Ti₂PdN in No. 63 was studied in DFT (r2SCAN), where its average volume per atom equals 12.7 Å³/atom.
Within r²SCAN+rVV10, CsIrHBr₆ in No. 1 is found to have an average volume per atom of 31.3 Å³/atom.
Mn₂FeAs in No. 216 (+1% (110) biaxial strain) was studied in DFT-PBEsol, where its average volume per atom equals 11.3 Å³/atom.
Ag₄GeTe₄ in No. 63 was studied in r²SCAN+rVV10, where its average volume per atom equals 28.3 Å³/atom.
A random mixed crystal of GeₓMg₁₋ₓTe (x = 0.756) in No. 160 was studied in r²SCAN+rVV10, where its average volume per atom equals 26.8 Å³/atom.
Within r²SCAN+rVV10, antimony in No. 12 is found to have an average volume per atom of 31.0 Å³/atom. Measurements on Sb (R-3m) find a volume of 30.14 Å³/atom (diffraction).
Ca₂MnZn₃Ge₄ in No. 115 was studied in DFT (r2SCAN), where its average volume per atom equals 19.1 Å³/atom.
Cd₂ZnSe₂S in No. 36 was studied in r²SCAN+rVV10, where its average volume per atom equals 25.1 Å³/atom.
Within DFT-PBEsol, ordered CdS₀.₇₅Se₀.₂₅ in No. 31 is found to have an average volume per atom of 25.6 Å³/atom.
Within SCAN+rVV10, AgGaGeSe4 in I-4 is found to have an average volume per atom of 24.8 Å³/atom.
Within hybrid DFT (HSE06), AlInGa2P3As in Cm is found to have an average volume per atom of 22.2 Å³/atom.
Within r²SCAN+rVV10, Mn₂Sc₂Se₅ in No. 12 is found to have an average volume per atom of 22.1 Å³/atom.
Within DFT-PBEsol, germanium disulfide in No. 122 (-1.5% (001) biaxial strain) is found to have an average volume per atom of 23.1 Å³/atom. Experimentally, unstrained GeS2 (I-42d) has a volume of 22.88 Å³/atom (diffraction).
Within DFT (r2SCAN), ordered NbAs₀.₂₅P₀.₇₅ in No. 5 is found to have an average volume per atom of 16.4 Å³/atom.
Pb6S2SeTe3 in C2/m (+1.5% biaxial strain in the (001) plane) was studied in SevenNet-0 (machine-learned potential), where its average volume per atom equals 32.1 Å³/atom.
titanium dichloride in No. 194 was studied in optB86b-vdW, where its average volume per atom equals 19.0 Å³/atom.
ScZr₃ in No. 59 was studied in DFT (r2SCAN), where its average volume per atom equals 23.6 Å³/atom.
NbCu2Zn in P4/mmm was studied in DFT (r2SCAN), where its average volume per atom equals 13.6 Å³/atom.
CaMg₇O₈ in No. 156 was studied in r²SCAN+D3(BJ), where its average volume per atom equals 12.2 Å³/atom.
Within DFT-PBEsol, lanthanum oxyselenide in No. 164 (under 2 GPa pressure) is found to have an average volume per atom of 19.7 Å³/atom. When La2O2Se (P-3m1) at ambient pressure is measured, the volume is 20.44 Å³/atom (diffraction).
Within hybrid DFT (HSE06), Cu₂Ge₃O₈ in No. 12 is found to have an average volume per atom of 10.3 Å³/atom.
V₆Ga₂C in No. 71 was studied in hybrid DFT (HSE06), where its average volume per atom equals 12.6 Å³/atom.
Within B3LYP, chalcopyrite copper indium telluride is found to have an average volume per atom of 32.4 Å³/atom. Experiment gives it a volume of 29.33 Å³/atom (diffraction).
TaNbCr₃Co in No. 10 was studied in DFT-PBEsol, where its average volume per atom equals 13.1 Å³/atom.